First-principles data

* AsCa8I4P3 (space group No. 166), antisite As on the P sublattice: r2SCAN+rVV10 with HSE06 band edges (+1/0) charge transition level above the VBM 0.19 eV, (+1/0) charge transition level below the CBM 2.07 eV
* N3TiY2 (space group No. 71): r2SCAN formation energy from the elements -1.80 eV per atom
* AuCs2H5 (space group No. 107): r2SCAN+SOC valence-band spin-splitting energy 3 meV, conduction-band spin splitting 0.00 meV
* (110)-oriented C2HfN2Ti3 surface (space group No. 99), film thickness 6.5 Å: PBEsol density of states N(E) averaged over approximately EF ± 0.2 eV 0.294 states/eV per atom
* CCrV (space group No. 18): r2SCAN bulk modulus −V(∂P/∂V) 178 GPa
* BiCa3P (space group No. 62): HSE06+SOC intrinsic electron or hole concentration at 600 K 2.5e+14 per cm³, intrinsic electron or hole concentration at 900 K 3e+16 per cm³
* BaAg2 (space group Imma): r2SCAN formation energy from the elements -0.28 eV per atom
* tantalum pentoxide (Ta2O5) (space group No. 65), at p = 4.5 GPa: HSE06 computed direct band gap 4.197 eV; vs observed: Ta2O5 (Amm2) at ambient pressure: band gap = 4.0 eV (powder, diffuse reflectance)
* EuPdF6 (space group R-3): r2SCAN shifted to the HSE06 gap n(0) 2.05, high-frequency dielectric constant ε∞ 4.19, refractive index at 589 nm 2.87, optical birefringence (λ → ∞) 0.903, birefringence at 589 nm 2.487, direct absorption onset at α = 1 μm⁻¹ 2.34 eV
* HgInPd10Se2 (space group No. 139), +2% biaxial strain parallel to (001): OFR2 computed energy band gap 0.00 eV
* RbCdTiCl6 (space group Cc): r2SCAN+U+rVV10 effective mass of electrons along the crystallographic b axis 8.8 m₀, electron effective mass along a 20 m₀
* Cl6HgNpPb (space group No. 163): r2SCAN+rVV10 magnetic moment on the neptunium atom 2.90 Bohr magnetons
* MnCr2WO8 (space group Cmmm): r2SCAN+U E above hull 41 meV/atom, volumetric mass density 6.44 g/cm³
* glassy Si4N2O5, electrons trapped by the film itself: HSE06 (remark: this method missed its lab check in oxides; a learned potential made the glass; HSE06 spreads holes too much in silica; often inside a band) standard deviation of the site distribution of vertical levels for the -1 to -2 transition, referenced to the valence band top 0.89 eV
* GaNi3Sb (space group No. 187): r2SCAN volumetric mass density 8.81 g/cm³, energy above the convex hull of competing phases -11 meV/atom, E_coh per atom 4.18 eV per atom, DOS at the Fermi level 0.46 per eV per atom; vs observed: GaNi3Sb (ε, hexagonal, P63/mmc): density = 8.56 g/cm³ (calculated from lattice parameters, X-ray density)
* (100)-oriented Al2LaPd5 surface (space group No. 139), film thickness 4.2 Å: PBEsol specific surface energy 1.47 J/m^2